{"compound": "Ba₃Ta₂O₈", "space_group": "R3̄m, No. 166", "method": "DD-RSH-CAM+SOC", "calculated bandgap energy [eV]": 7.68}
{"compound": "CaHgUBr₆", "space_group": "P3̄1c, No. 163", "method": "r²SCAN+rVV10", "calculated bandgap energy [eV]": 0.65}
{"compound": "Mo₂TiSe₆", "space_group": "C2/m, No. 12", "method": "HISS", "calculated bandgap energy [eV]": 0.00}
{"compound": "KLiWO₄·H₂O", "space_group": "Pbca, No. 61", "method": "hybrid DFT (HSE06)", "calculated bandgap energy [eV]": 6.81}
{"compound": "hexagonal Li₂O₂", "method": "DFT (r2SCAN)", "calculated bandgap energy [eV]": 2.83, "measured": "optical gap = 3.0 eV (powder, 295 K, UV/Vis diffuse reflectance)"}
{"compound": "La₂NiRuO₆", "space_group": "P2₁/c, No. 14", "method": "hybrid DFT (HSE06)", "calculated bandgap energy [eV]": 1.66}
{"compound": "ordered HgTe₀.₂₅Se₀.₇₅", "space_group": "P4̄3m, No. 215", "method": "optB88-vdW", "calculated bandgap energy [eV]": 0.00}
{"compound": "InGaMgSe₄", "space_group": "R3m, No. 160", "method": "HISS", "calculated bandgap energy [eV]": 0.83}
{"compound": "SrCu₂O₃", "space_group": "Cmmm, No. 65", "method": "hybrid DFT (HSE06)", "calculated bandgap energy [eV]": 3.18}
{"compound": "Ce₂Cl₄F", "space_group": "Ama2, No. 40", "method": "r²SCAN+U", "calculated bandgap energy [eV]": 0.53}
{"compound": "TlHgInCl₆", "space_group": "P312, No. 149", "method": "DFT (r2SCAN)", "calculated bandgap energy [eV]": 2.99}
{"compound": "CuZn₁₁Mo₁₂O₄₈", "space_group": "P1, No. 1", "method": "hybrid DFT (HSE06)", "calculated bandgap energy [eV]": 4.05}
{"compound": "RbSmCdSe₃", "space_group": "Cmcm, No. 63", "method": "hybrid DFT (HSE06)", "remark": "4f levels left out", "calculated bandgap energy [eV]": 2.93}
{"compound": "PbCd₂S₃", "space_group": "P3m1, No. 156", "system": "on the lattice of PbCd2Se3", "method": "hybrid DFT (HSE06)", "calculated bandgap energy [eV]": 1.86}
{"compound": "NaTaF6", "space_group": "P42/mcm", "method": "r²SCANh", "calculated bandgap energy [eV]": 7.98}
{"compound": "LaLuCo₂Si₂", "space_group": "Imma, No. 74", "system": "-1.2% uniaxial strain along [100]", "method": "r²SCAN+rVV10+SOC", "remark": "doubtful: the gap is so narrow that the bands may be crossed or inverted", "calculated bandgap energy [eV]": 0.03}
{"compound": "HfTaRe", "space_group": "P4/nmm", "method": "DFT (r2SCAN)", "calculated bandgap energy [eV]": 0.00}
{"compound": "SmB3O6", "space_group": "C2/c", "method": "hybrid DFT (HSE06)", "remark": "4f levels left out", "calculated bandgap energy [eV]": 7.45}
{"compound": "Ti₂NbSe₄", "space_group": "C2/m, No. 12", "method": "hybrid DFT (HSE06)", "calculated bandgap energy [eV]": 0.00}
{"compound": "Rb2Ag2ZrSe3S", "space_group": "P1", "method": "hybrid DFT (HSE06)", "calculated bandgap energy [eV]": 2.66}
{"compound": "PdCuAs", "space_group": "I4mm, No. 107", "method": "hybrid DFT (HSE06)", "calculated bandgap energy [eV]": 0.00}
{"compound": "Co₂AsTe₂", "system": "freestanding sheet, two layers, turned 180°, Te over Te", "method": "HSE06+D3(BJ)", "calculated bandgap energy [eV]": 0.00}
{"compound": "TlFeW₂O₈", "space_group": "P3̄m1, No. 164", "method": "hybrid DFT (HSE06)", "calculated bandgap energy [eV]": 3.72}
{"compound": "Cs₂InCl₅", "space_group": "P4/mmm, No. 123", "system": "+1% uniaxial strain along [100]", "method": "hybrid DFT (HSE06)", "calculated bandgap energy [eV]": 4.40}